Calculated properties

C₅H₈F₄N₂O [C2/c], +1.5% biaxial strain in (001), no Poisson relaxation
functional: HSE06+BSE
binding energy of the lowest zero-momentum exciton: 3.298 eV
RI at 589 nm (incl. excitons): 1.600

CuAlTe2 [I-42d], temperature: 300
functional: r2SCAN+rVV10
largest eigenvalue of κ_lat (r2SCAN, phonon BTE, T = 300 K): 11.17 W/m-K
Tr(κL)/3 of the isotopically pure material at room temperature (BTE, r2SCAN functional): 11.30 W/m-K
4-phonon to total scattering rate ratio for heat-carrying modes (phonon BTE, r2SCAN, 300 K): 16.5 %
phonon mean free path at which the normalized cumulative κL reaches 0.5 (BTE with r2SCAN, T = 300 K): 202.2 nm
aa component of the lattice thermal conductivity tensor at room temperature (BTE with r2SCAN force constants): 11.17 W/m-K
lattice thermal conductivity along the b axis at room temperature (BTE, r2SCAN): 11.17 W/m-K
experiment: thermal conductivity 5.6 W/(m K) (300 K, less the electrons' part)

LiAg₂GaF₆ [P2₁/c]
functional: r2SCAN
electron band mass: 0.49 m0

Ac₂MgGeO₆ [Cmc2₁]
functional: HSE06
theoretical E_gap: 4.77 eV